Calculated properties

Q: What does G0W0 with the Bethe-Salpeter equation (from r2SCAN) give for LuRhO3 (space group Pnma)?
A: The computed Eg^opt (G0W0+BSE) is 1.86 eV, the lowest zero-momentum exciton energy EX (G0W0/BSE) is 1.91 eV and the computed excitonic binding energy entering the optical bandgap is 0.46 eV.
In the lab, it shows a band gap of 2.2 eV.

Task: estimate the G0W0 with the Bethe-Salpeter equation (from r2SCAN) result for K₄S₂Se (space group R3̄m, No. 166).
Answer: computed Eg^opt (G0W0+BSE) 2.62 eV, lowest zero-momentum exciton energy EX (G0W0/BSE) 2.62 eV and computed excitonic binding energy entering the optical bandgap 0.94 eV

Task: estimate the G0W0 with the Bethe-Salpeter equation (from r2SCAN) result for O₆SSb₂ (space group C2, No. 5) (remark: estimated for the indirect exciton, with the direct one at 5.55 eV).
Answer: computed Eg^opt (G0W0+BSE) 5.15 eV

Task: estimate the G0W0 with the Bethe-Salpeter equation (from r2SCAN) result for lithium thiogallate (LiGaS₂) (space group I4̄2d, No. 122).
Answer: computed Eg^opt (G0W0+BSE) 4.74 eV, lowest zero-momentum exciton energy EX (G0W0/BSE) 4.74 eV and computed excitonic binding energy entering the optical bandgap 0.24 eV
Measurements on LiGaS2 (orthorhombic Pna21) find a band gap of 4.15 eV (single crystal, optical absorption).

Q: What does G0W0 with the Bethe-Salpeter equation (from r2SCAN) give for zinc squarate (ZnC₄O₄) (space group C2/m, No. 12) (remark: estimated for the indirect exciton, with the direct one at 2.79 eV)?
A: The computed Eg^opt (G0W0+BSE) is 2.17 eV.

Task: estimate the G0W0 with the Bethe-Salpeter equation (from r2SCAN) result for AuKS₂ (space group P4/mbm, No. 127) (remark: estimated for the indirect exciton, with the direct one at 2.16 eV).
Answer: computed Eg^opt (G0W0+BSE) 1.81 eV

Q: What does G0W0 with the Bethe-Salpeter equation (from r2SCAN) give for KLaO₆Ti₂ (space group P4/mmm, No. 123) (remark: estimated for the indirect exciton, with the direct one at 3.56 eV)?
A: The computed Eg^opt (G0W0+BSE) is 3.28 eV.

Task: estimate the G0W0 with the Bethe-Salpeter equation (from r2SCAN) result for B₃Na₃O₉Sc₂ (space group R3̄c, No. 167).
Answer: computed Eg^opt (G0W0+BSE) 5.63 eV, lowest zero-momentum exciton energy EX (G0W0/BSE) 5.63 eV and computed excitonic binding energy entering the optical bandgap 0.81 eV